Simulation summary

At the r2SCAN+D3(BJ) level, CuInW2O8 [C2/c, No. 15] shows a mean atomic volume of 11.5 Å3/atom. Experiment gives it a volume of 11.68 Å³/atom (diffraction).
According to r2SCAN, FeIr5Al4 [P4/mmm, No. 123] has a mean atomic volume of 13.4 Å3/atom.
According to HSE06, Zr3NbIn2C2 [P3m1] has a mean atomic volume of 17.5 Å3/atom.
According to LAK, U2Zr [P6/mmm, No. 191] has a mean atomic volume of 21.8 Å3/atom.
According to SCAN, AlGaN2 [P3m1, No. 156] (+1.2% uniaxial strain along [0001]) has a mean atomic volume of 11.1 Å3/atom.
At the r2SCAN level, Ba2PrRuO6 [C2/m] shows a mean atomic volume of 15.6 Å3/atom.
At the r2SCAN level, MgNi2Al [P4/mmm, No. 123] shows a mean atomic volume of 12.7 Å3/atom.
At the r2SCAN+rVV10 level, C18H14N8 [P-1, No. 2] shows a mean atomic volume of 9.7 Å3/atom. Measurements on C18H14N8 (P-1) find a volume of 10.39 Å³/atom (294 K, diffraction).
According to vdW-DF3-opt2, Nb2S [P4/nmm] has a mean atomic volume of 16.9 Å3/atom.
At the r2SCAN level, Au4In3Pb3 [P3m1, No. 156] shows a mean atomic volume of 25.2 Å3/atom.
At the r2SCAN+rVV10 level, FrCuPuSe3 [Cmcm, No. 63] shows a mean atomic volume of 29.5 Å3/atom.
At the SG4 level, Ga4NP3 [P-4m2] shows a mean atomic volume of 17.5 Å3/atom.
At the r2SCAN+rVV10 level, Tl3NdY2Se6 [C2/m, No. 12] shows a mean atomic volume of 29.2 Å3/atom.
At the MS1 level, Si4C3Ge [P-43m, No. 215] (at 6 GPa) shows a mean atomic volume of 12.3 Å3/atom.
At the r2SCAN level, Ca3Au8In [R3m, No. 160] shows a mean atomic volume of 20.9 Å3/atom.
According to PBEsol, Mo2RuPtSi2 [P2_1/c, No. 14] (2 + 2 superlattice) has a mean atomic volume of 14.0 Å3/atom.
At the MACE-MPA-0 (machine-learned potential) level, Pd5AuIn4 [P4/mmm, No. 123] (+2% biaxial strain in the (100) plane) shows a mean atomic volume of 17.7 Å3/atom.
According to r2SCAN, Sc6MnAs2 [P-62m] has a mean atomic volume of 19.9 Å3/atom.
At the LDA+U level, Ag2UO4 [Cmmm, No. 65] shows a mean atomic volume of 15.3 Å3/atom.
At the PBEsol level, ZrGa6 [Fm-3m, No. 225] shows a mean atomic volume of 18.3 Å3/atom.
According to SevenNet-l3i5 (machine-learned potential), Au9In3Bi2Sb [R3, No. 146] (at 2 GPa) has a mean atomic volume of 22.8 Å3/atom.
At the r2SCAN level, ScCuAg [I4mm, No. 107] shows a mean atomic volume of 16.7 Å3/atom.
According to r2SCAN+D3(BJ), RbKPb2Sb2 [P4mm, No. 99] has a mean atomic volume of 39.1 Å3/atom.
According to r2SCAN, Ba3LaRu2O9 [P6_3/mmc, No. 194] has a mean atomic volume of 15.5 Å3/atom.
According to MACE-MPA-0+D3(BJ) (machine-learned potential), AcScTeO6 [P312, No. 149] has a mean atomic volume of 14.7 Å3/atom.
According to r2SCAN, YSc3Al4 [Pmma, No. 51] has a mean atomic volume of 20.3 Å3/atom.
At the r2SCAN+D4 level, C7H6N4Se [P-1, No. 2] shows a mean atomic volume of 11.0 Å3/atom.
According to r2SCAN, LaIr4In6 [I-42m] has a mean atomic volume of 21.9 Å3/atom.
According to PBEsol, ZrPdAuZn [F-43m, No. 216] has a mean atomic volume of 16.7 Å3/atom.
At the PBEsol level, Ti2Pt3 [Cmcm, No. 63] shows a mean atomic volume of 15.3 Å3/atom.
According to PET-MAD-S 1.6 (machine-learned potential), InGa3As2P2 [Amm2, No. 38] has a mean atomic volume of 22.9 Å3/atom.
According to vdW-DF3-opt2, WSi [P2_13, No. 198] has a mean atomic volume of 14.5 Å3/atom.